Values from experiment

According to lab measurements, Ho2Mn2O7 (Fd-3m, 88 atoms per cell, 295 K, neutron powder diffraction) has a unit cell volume of 972 Å³.
According to lab measurements, InNd3C (cubic antiperovskite, Pm-3m, 5 atoms per cell) has a unit cell volume of 128 Å³.
In the laboratory, NaBS2 (R-3c, hexagonal axes, 72 atoms per cell, diffraction) shows a unit cell volume of 1490 Å³.
In the laboratory, Ba2CaTeO6 (cubic double perovskite (elpasolite type), Fm-3m, 40 atoms per cell, single crystal, 293 K, single-crystal X-ray diffraction) shows a unit cell volume of 583 Å³.
In the laboratory, CsBr (β, rock-salt, Fm-3m, Z = 4) shows a unit cell volume of 378 Å³.
According to lab measurements, UFe3B2 (P6/mmm, 6 atoms per cell, diffraction) has a unit cell volume of 66 Å³.
In the laboratory, Ta3Ge (Fe3P type, I-4, 32 atoms per cell, X-ray powder diffraction) shows a unit cell volume of 551 Å³.
In the laboratory, ReO3 (cubic DO9 perovskite-like, Pm-3m, 4 atoms per cell, 12 K, neutron powder diffraction) shows a unit cell volume of 53 Å³.
According to lab measurements, PrFe4Sb12 (Im-3, 34 atoms per cell, X-ray diffraction) has a unit cell volume of 762 Å³.
According to lab measurements, EuZn5 (P6/mmm, 6 atoms per cell, diffraction) has a unit cell volume of 110 Å³.
According to lab measurements, NbN (δ, NaCl type, Fm-3m, Z = 4, N-deficient, NbN0.88-NbN0.98) has a unit cell volume of 84 Å³.
In the laboratory, NbFeTe2 (P21/c, Z = 4, 293 K, diffraction) shows a unit cell volume of 366 Å³.
According to lab measurements, BeI2 (Ibam, 12 atoms per cell, diffraction) has a unit cell volume of 412 Å³.
According to lab measurements, Hf11Ga10 (I4/mmm, 84 atoms per cell, polycrystal, powder X-ray diffraction) has a unit cell volume of 1560 Å³.
In the laboratory, C8H4MnO4 (P2/c, Z = 2, 296 K, diffraction) shows a unit cell volume of 363 Å³.
In the laboratory, ThSn3 (Pm-3m, 4 atoms per cell, compiled from Ferro) shows a unit cell volume of 105 Å³.
In the laboratory, LiOH (PH4I type (B10), P4/nmm, 6 atoms per cell) shows a unit cell volume of 55 Å³.
In the laboratory, Ga2H6C3P3O9 (P-1, Z = 2, diffraction) shows a unit cell volume of 502 Å³.
In the laboratory, Ga5Pd (Ga5Pd type, I4/mcm, Z = 4) shows a unit cell volume of 416 Å³.
According to lab measurements, C18H16IS8 (P-1, Z = 1, 293 K, diffraction) has a unit cell volume of 550 Å³.
In the laboratory, Nb2GeC (P63/mmc, 8 atoms per cell) shows a unit cell volume of 116 Å³.
In the laboratory, Al9BaFe2 (P6/mmm, Z = 1, single crystal, X-ray diffraction) shows a unit cell volume of 218 Å³.
In the laboratory, CoSe (NiAs type, P63/mmc, Z = 2) shows a unit cell volume of 60 Å³.
According to lab measurements, Ca2Mn3O8 (C2/m, 26 atoms per cell, diffraction) has a unit cell volume of 300 Å³.
According to lab measurements, H4C5S2N2O3 (P-1, Z = 2, 293 K, diffraction) has a unit cell volume of 364 Å³.
In the laboratory, NiH12Cl2O12 (Pa-3, Z = 4, diffraction) shows a unit cell volume of 1100 Å³.
According to lab measurements, CaMg(CO3)2 (dolomite, R-3, hexagonal axes, 30 atoms per cell, single crystal, natural, Ca1.001Mg0.986Fe0.010Mn0.002) has a unit cell volume of 320 Å³.
In the laboratory, BeO (wurtzite, P63mc, 4 atoms per cell) shows a unit cell volume of 28 Å³.
In the laboratory, H6C4N2O (C2/c, Z = 8, 100 K, diffraction) shows a unit cell volume of 953 Å³.
In the laboratory, KCa12Si4S2O26F (R-3m, hexagonal axes, 138 atoms per cell, diffraction) shows a unit cell volume of 1850 Å³.
According to lab measurements, Yb3Sn5 (Cmcm, Z = 4, 293 K, diffraction) has a unit cell volume of 864 Å³.
In the laboratory, Tm5(SiSb)2 (Cmce, 36 atoms per cell) shows a unit cell volume of 883 Å³.